First-principles data

We ran DFT (r2SCAN) on NiDyB4 (I4/mmm, no. 139) (remark: without LO-TO splitting) and found that its highest-frequency Γ mode without LO–TO splitting is 1142 cm^-1.

We ran MACE-MPA-0+D3(BJ) (machine-learned potential) on Hg2Mg2S3Te (R3m, no. 160) (remark: without LO-TO splitting) and found that its highest-frequency Γ mode without LO–TO splitting is 341 cm^-1.

We ran DFT (PBEsol) on CuAg7 (Fmmm, no. 69) (remark: without LO-TO splitting) and found that its highest-frequency Γ mode without LO–TO splitting is 188 cm^-1.

When SrPtAs (P63/mmc) is calculated with DFT (r2SCAN) (remark: without LO-TO splitting), the highest-frequency Γ mode without LO–TO splitting is 209 cm^-1.

When Fe2YC6 (P-31m, no. 162) is calculated with DFT (PBEsol) (remark: without LO-TO splitting), the highest-frequency Γ mode without LO–TO splitting is 1171 cm^-1.

We ran MACE-MPA-0 (machine-learned potential) on V6N (P-31m, no. 162) (lattice fixed to that of Mn6N) (remark: without LO-TO splitting) and found that its highest-frequency Γ mode without LO–TO splitting is 678 cm^-1.

When CoSi (Pnma, no. 62) is calculated with hybrid DFT (HSE06) (remark: without LO-TO splitting), the highest-frequency Γ mode without LO–TO splitting is 466 cm^-1. Experimentally, CoSi (P213) has a highest zone-centre phonon of 420 cm⁻¹ (single crystal, infrared reflectivity).

We ran DFT (r2SCAN) on PdCs2F6 (Fm-3m, no. 225) (remark: without LO-TO splitting) and found that its highest-frequency Γ mode without LO–TO splitting is 587 cm^-1.

We ran DFT (PBEsol) on Cd3LiTlO4 (Cm, no. 8) (lattice fixed to that of CsLiCd3O4) (remark: without LO-TO splitting) and found that its highest-frequency Γ mode without LO–TO splitting is 505 cm^-1.

We ran DFT (PBEsol) on Zn3Pb3Se5Te (P3m1) (remark: without LO-TO splitting) and found that its highest-frequency Γ mode without LO–TO splitting is 215 cm^-1.

When Pb3Sn3SeS5 (Cm) (+0.75% biaxial strain in the (100) plane) is calculated with DFT (r2SCAN) (remark: without LO-TO splitting), the highest-frequency Γ mode without LO–TO splitting is 238 cm^-1.

When MnF4 (P21/c, no. 14) is calculated with r2SCAN+U+rVV10 (remark: without LO-TO splitting), the highest-frequency Γ mode without LO–TO splitting is 766 cm^-1.

When rutile MnF2 is calculated with BLYP (remark: without LO-TO splitting), the highest-frequency Γ mode without LO–TO splitting is 427 cm^-1. Measurements on it find a highest zone-centre phonon of 476 cm⁻¹ (polarized Raman scattering at room temperature).

When Mo2GaC (P-6m2) is calculated with MACE-MPA-0 (machine-learned potential) (remark: without LO-TO splitting), the highest-frequency Γ mode without LO–TO splitting is 498 cm^-1.

When Ge3TeSe2 (P3m1, no. 156) is calculated with r2SCAN+rVV10 (remark: without LO-TO splitting), the highest-frequency Γ mode without LO–TO splitting is 204 cm^-1.

When MoCo2Nb2Ta (Cmmm, no. 65) (lattice fixed to that of TaNb2W2Mo) is calculated with DFT (r2SCAN) (remark: without LO-TO splitting), the highest-frequency Γ mode without LO–TO splitting is 205 cm^-1.

We ran DFT (r2SCAN) on WTi2 (I4/mmm, no. 139) (under biaxial strain of +3% in the (001) plane, other dimensions fixed) (remark: without LO-TO splitting) and found that its highest-frequency Γ mode without LO–TO splitting is 266 cm^-1.

We ran hybrid DFT (HSE06) on Sc4S (R-3m) (at 1 GPa) (remark: without LO-TO splitting) and found that its highest-frequency Γ mode without LO–TO splitting is 347 cm^-1.

We ran HSEsol on RaMgPH (P3m1) (+0.5% biaxial strain in the (0001) plane) (remark: without LO-TO splitting) and found that its highest-frequency Γ mode without LO–TO splitting is 989 cm^-1.

We ran DFT (r2SCAN) on CaBe(PO4)F (P21/c) (remark: without LO-TO splitting) and found that its highest-frequency Γ mode without LO–TO splitting is 1152 cm^-1.

When FeY2C4 (Ibam, no. 72) is calculated with DFT (r2SCAN) (remark: without LO-TO splitting), the highest-frequency Γ mode without LO–TO splitting is 1328 cm^-1.

When Mg3Au3Ge (R-3m) is calculated with PET-MAD-S 1.6 (machine-learned potential) (remark: without LO-TO splitting), the highest-frequency Γ mode without LO–TO splitting is 284 cm^-1.

We ran PET-OMat-S (machine-learned potential) on Sn2BaGe2 (I4/mmm, no. 139) (remark: without LO-TO splitting) and found that its highest-frequency Γ mode without LO–TO splitting is 129 cm^-1.

We ran PET-MAD-S 1.6 (machine-learned potential) on TlAgSe (P4/nmm) (remark: without LO-TO splitting) and found that its highest-frequency Γ mode without LO–TO splitting is 139 cm^-1.

When CoI2O6 (P21, no. 4) is calculated with DFT (r2SCAN) (remark: without LO-TO splitting), the highest-frequency Γ mode without LO–TO splitting is 790 cm^-1.

When CaTlCsBrI3 (Imm2, no. 44) is calculated with DFT (PBEsol) (remark: without LO-TO splitting), the highest-frequency Γ mode without LO–TO splitting is 235 cm^-1.

When Cr2PbO6 (P-31m, no. 162) is calculated with DFT (PBEsol) (remark: without LO-TO splitting), the highest-frequency Γ mode without LO–TO splitting is 638 cm^-1.

We ran r2SCAN+U on CoV3O8 (P1) (remark: without LO-TO splitting) and found that its highest-frequency Γ mode without LO–TO splitting is 988 cm^-1.

When HfCr3Cu2Se8 (R-3m, no. 166) is calculated with DFT (r2SCAN) (remark: without LO-TO splitting), the highest-frequency Γ mode without LO–TO splitting is 273 cm^-1.

We ran PET-OMAD-S (machine-learned potential) on PbCdSr2Te4 (P2/m, no. 10) (remark: without LO-TO splitting) and found that its highest-frequency Γ mode without LO–TO splitting is 137 cm^-1.

When Hg2Zn2SeS3 (P1, no. 1) (lattice fixed to that of Zn2Cd2SeS3) is calculated with DFT (r2SCAN) (remark: without LO-TO splitting), the highest-frequency Γ mode without LO–TO splitting is 330 cm^-1.

When Zr3N2 (R-3m, no. 166) (at 4.5 gigapascals) is calculated with DFT (PBEsol) (remark: without LO-TO splitting), the highest-frequency Γ mode without LO–TO splitting is 511 cm^-1.